Simulation summary

Formula  Symmetry  System  Functional  Result  experiment
HfZr3N4  P-6m2  -  r2SCAN  lowest zone-center optical phonon frequency (negative if imaginary) 105.0 cm-1  -
MgZnO2  P-6m2  uniaxial [1-100] strain of -1%  rigid-ion Morse (force field)  lowest zone-center optical phonon frequency (negative if imaginary) 219.0 cm-1  -
tetragonal MgF2  -  at p = 4 GPa  PBEsol  lowest zone-center optical phonon frequency (negative if imaginary) 61.89 cm-1; mean κ_lat (T = 300 K) 21.37 W m-1 K-1; lattice thermal conductivity perpendicular to the c axis at room temperature 17.84 W m-1 K-1; c-axis component of the lattice thermal conductivity tensor at room temperature 28.43 W m-1 K-1; isotropic average of the lattice thermal conductivity tensor at room temperature in the absence of isotopic disorder 21.65 W m-1 K-1  MgF2 (P42/mnm) at ambient pressure: thermal conductivity 14.6 W/(m K) (polycrystal, Irtran 1), thermal conductivity 21 W/(m K) (single crystal, in the basal plane), thermal conductivity 30 W/(m K) (single crystal, along c)
ScBiMn2O6  R3  -  SevenNet-l3i5 (machine-learned potential)  lowest zone-center optical phonon frequency (negative if imaginary) 113.6 cm-1  -
B2 MgAu  -  ε = -2.4% along [001], all other strain components zero  PET-OMat-S (machine-learned potential)  lowest zone-center optical phonon frequency (negative if imaginary) 197.9 cm-1  -
c-BP  -  (001)-plane biaxial strain: +1.2%  PBEsol  lowest zone-center optical phonon frequency (negative if imaginary) 796.5 cm-1; mean κ_lat (T = 300 K) 453.3 W m-1 K-1; lattice thermal conductivity perpendicular to the c axis at room temperature 453.9 W m-1 K-1; c-axis component of the lattice thermal conductivity tensor at room temperature 451.9 W m-1 K-1; isotropic average of the lattice thermal conductivity tensor at room temperature in the absence of isotopic disorder 503.0 W m-1 K-1  unstrained BP (F-43m): thermal conductivity 490 W/(m K) (295 K, time-domain thermoreflectance), thermal conductivity 350 W/(m K) (300 K)
KTiS2  P-3m1  -  r2SCAN  lowest zone-center optical phonon frequency (negative if imaginary) 111.7 cm-1  -
NiCu2Al  F-43m  -  r2SCAN  lowest zone-center optical phonon frequency (negative if imaginary) 177.7 cm-1  -
w-BN  -  at p = 6 GPa  PBEsol  lowest zone-center optical phonon frequency (negative if imaginary) 469.1 cm-1; mean κ_lat (T = 300 K) 785.3 W m-1 K-1; lattice thermal conductivity perpendicular to the c axis at room temperature 802.2 W m-1 K-1; c-axis component of the lattice thermal conductivity tensor at room temperature 751.6 W m-1 K-1; isotropic average of the lattice thermal conductivity tensor at room temperature in the absence of isotopic disorder 1445 W m-1 K-1  BN (hexagonal, P63/mmc) at ambient pressure: thermal conductivity 400 W/(m K) (in the basal plane, 298 K, bulk, approximate), thermal conductivity 3 W/(m K) (along c, approximate value); BN (phase not stated) at ambient pressure: thermal conductivity 60 W/(m K) (ceramic, 298 to 373 K)
WMo3N4  P-6m2  -  MACE-MPA-0 (machine-learned potential)  lowest zone-center optical phonon frequency (negative if imaginary) 102.9 cm-1  -
NbTaAl2  I4/mmm  -  PET-OMAD-S (machine-learned potential)  lowest zone-center optical phonon frequency (negative if imaginary) 199.5 cm-1  -
TiNbRu2  P4/mmm  -  PBEsol  lowest zone-center optical phonon frequency (negative if imaginary) 142.2 cm-1  -
hcp Mg  P6_3/mmc  (0001)-plane biaxial strain: +1%  SevenNet-l3i5 (machine-learned potential)  lowest zone-center optical phonon frequency (negative if imaginary) 113.0 cm-1  -
D022 TiAl3  -  +1.5% biaxial strain in (001), no Poisson relaxation  PBEsol  lowest zone-center optical phonon frequency (negative if imaginary) 195.3 cm-1; basal-plane ρe-ph at room temperature 11.40 μΩ-cm; ρc (phonon-limited, 300 K) 11.95 μΩ-cm; electron-phonon mass enhancement parameter λ 0.176; electronic mean free path ℓ at room temperature 13.39 nm  TiAl3 (I4/mmm): resistivity 20 μΩ cm (film, approximate value)
InGaAlP3  P3m1  -  PET-OMAD-S+D3(BJ) (machine-learned potential)  lowest zone-center optical phonon frequency (negative if imaginary) 49.90 cm-1  -
LaAgAl2  P4/nmm  -  optB88-vdW  lowest zone-center optical phonon frequency (negative if imaginary) -66.99 cm-1  -
Ti2VTa2C5  R-3m  -  PET-OMAD-S (machine-learned potential)  lowest zone-center optical phonon frequency (negative if imaginary) 93.08 cm-1  -
InGaAlSb3  Imm2  (100)-plane biaxial strain: +1%  PBEsol  lowest zone-center optical phonon frequency (negative if imaginary) 42.27 cm-1  -
AgHF2  R-3m  -  PET-OMAD-S (machine-learned potential)  lowest zone-center optical phonon frequency (negative if imaginary) 109.8 cm-1  -
Ga2O2Se  I4/mmm  -  LDA  lowest zone-center optical phonon frequency (negative if imaginary) -98.48 cm-1  -
D022 TaAl3  I4/mmm  -  r2SCAN  lowest zone-center optical phonon frequency (negative if imaginary) 164.7 cm-1  -
hexagonal close-packed Ti  -  (0001)-plane biaxial strain: -2.4%  MEAM (force field)  lowest zone-center optical phonon frequency (negative if imaginary) 163.4 cm-1  -
rock-salt PbSe  Fm-3m  +1.5% biaxial strain in the (001) plane  PBEsol  lowest zone-center optical phonon frequency (negative if imaginary) 22.24 cm-1  -
Al3N2P  P3m1  -  PET-MAD-S 1.6 (machine-learned potential)  lowest zone-center optical phonon frequency (negative if imaginary) 132.6 cm-1  -